{"compound": "Sr2CoSi2O7", "space_group": "P-421m", "method": "DFT-r2SCAN", "total magnetic moment per atom [μ_B/atom]": 0.0, "experiment": "saturation moment per atom 0.2917 μB (single crystal, in a saturating field, 2 K, high-field magnetization up to 32 T)"}
{"compound": "Bi2 O2 S1", "space_group": "Pnnm, No. 58", "method": "r²SCAN+D4", "total magnetic moment per atom [μ_B/atom]": 0.0}
{"compound": "Cu3 Na1 Te2", "space_group": "R-3m, No. 166", "method": "DFT-r2SCAN", "total magnetic moment per atom [μ_B/atom]": 0.0}
{"compound": "WMoSi4", "space_group": "P4/mmm", "method": "DFT-r2SCAN", "total magnetic moment per atom [μ_B/atom]": 0.0}
{"compound": "Ba1 Pb1", "space_group": "Cmcm, No. 63", "method": "DFT-r2SCAN", "total magnetic moment per atom [μ_B/atom]": 0.0}
{"compound": "TlGaS2", "space_group": "I4/mcm", "method": "DFT-HSE06", "total magnetic moment per atom [μ_B/atom]": 0.0}
{"compound": "rhombohedral BiFeO3", "space_group": "R3c, No. 161", "system": "10 GPa", "method": "DFT-PBE", "total magnetic moment per atom [μ_B/atom]": 0.0, "experiment": "BiFeO3 (perovskite): saturation moment per atom 0.01 μB (in a saturating field, 5 K, weak ferromagnetism of canted antiferromagnet, epitaxial film, SQUID magnetometry)"}
{"compound": "As2 Mn1 Zn2", "space_group": "P-3m1, No. 164", "method": "DFT-r2SCAN", "total magnetic moment per atom [μ_B/atom]": 0.0}
{"compound": "Cr1 F3", "space_group": "I4_132, No. 214", "method": "r²SCAN+rVV10", "total magnetic moment per atom [μ_B/atom]": 0.8}
{"compound": "LaBe2H7", "space_group": "C2/m", "method": "DFT-r2SCAN", "total magnetic moment per atom [μ_B/atom]": 0.0}
{"compound": "InSn2Cl5", "space_group": "I4/mcm", "method": "r²SCAN+rVV10", "total magnetic moment per atom [μ_B/atom]": 0.0}
{"compound": "I4 K1 Li3", "space_group": "I-42m, No. 121", "method": "DFT-r2SCAN", "total magnetic moment per atom [μ_B/atom]": 0.0}
{"compound": "HoLuO3", "space_group": "Pnma", "method": "DFT-r2SCAN", "remark": "4f moments left out", "total magnetic moment per atom [μ_B/atom]": 0.0}
{"compound": "Li2 Se3 Si1", "space_group": "Cmc2_1, No. 36", "method": "DFT-r2SCAN", "total magnetic moment per atom [μ_B/atom]": 0.0}
{"compound": "Ag1 Cl4 Cs5", "space_group": "P4/mmm, No. 123", "method": "DFT-r2SCAN", "total magnetic moment per atom [μ_B/atom]": 0.0}
{"compound": "Ag1 Br4 K3", "space_group": "R3m, No. 160", "method": "r²SCAN+rVV10", "total magnetic moment per atom [μ_B/atom]": 0.0}
{"compound": "Ba1 Ga1 H1 Si1", "space_group": "P3m1, No. 156", "method": "DFT-HSE06", "total magnetic moment per atom [μ_B/atom]": 0.0}
{"compound": "Co2 Li1 Mg1 P2", "space_group": "P-3m1, No. 164", "method": "DFT-PBE", "total magnetic moment per atom [μ_B/atom]": 0.0}
{"compound": "Fe1 K1 Li1 O5 P1", "space_group": "P2_1, No. 4", "method": "DFT-r2SCAN", "total magnetic moment per atom [μ_B/atom]": 0.0}
{"compound": "Cr1 O4 W1", "space_group": "P2/c, No. 13", "method": "DFT-r2SCAN", "total magnetic moment per atom [μ_B/atom]": 0.7}
{"compound": "zinc-blende CdTe", "space_group": "F-43m", "method": "vdW-DF3-opt2", "total magnetic moment per atom [μ_B/atom]": 0.0}
{"compound": "fergusonite LuNbO4", "space_group": "C2/c, No. 15", "method": "r²SCAN+rVV10", "total magnetic moment per atom [μ_B/atom]": 0.0}
{"compound": "Ca1 Pd1 Si1", "space_group": "P2_1/c, No. 14", "method": "r²SCAN+rVV10", "total magnetic moment per atom [μ_B/atom]": 0.0}
{"compound": "RbTaB2O6", "space_group": "Pmn21", "method": "DFT-r2SCAN", "total magnetic moment per atom [μ_B/atom]": 0.0}
{"compound": "full-Heusler Ni2ZrSn", "method": "r²SCAN+rVV10", "total magnetic moment per atom [μ_B/atom]": 0.0}
{"compound": "Mg1 O2 V1", "space_group": "P-3m1, No. 164", "method": "r²SCAN+rVV10", "total magnetic moment per atom [μ_B/atom]": 0.0}
{"compound": "Cu1 Li3 S2", "space_group": "P-4m2, No. 115", "method": "DFT-PBE", "total magnetic moment per atom [μ_B/atom]": 0.0}
{"compound": "C1 I1 Lu1", "space_group": "P2_1/c, No. 14", "method": "r²SCAN+rVV10", "total magnetic moment per atom [μ_B/atom]": 0.0}
{"compound": "CsB3S5", "space_group": "C2", "method": "DFT-PBE", "total magnetic moment per atom [μ_B/atom]": 0.0}
{"compound": "Ni1 Si1 V1", "space_group": "F-43m, No. 216", "method": "vdW-DF2", "total magnetic moment per atom [μ_B/atom]": 0.3}
{"compound": "Cl6 N3 P3", "space_group": "R32, No. 155", "method": "r²SCAN+D4", "total magnetic moment per atom [μ_B/atom]": 0.0}
{"compound": "SrCa3N", "space_group": "R3m", "method": "DFT-r2SCAN", "total magnetic moment per atom [μ_B/atom]": 0.0}